First-principles data

Calculations on HfRu2Si2 (I4/mmm) (on the lattice of HfNi2Si2) with HSE12s+SOC yield a theoretical band-gap energy of 0.00 eV.
Calculations on α-Al4SiC4 (+0.75% biaxial strain in the (0001) plane) with DD-PBE0 yield a theoretical band-gap energy of 1.96 eV. In the lab, unstrained Al4SiC4 (hexagonal, P63mc) shows a band gap of 2.4 eV (single crystal, UV-Vis-NIR transmittance).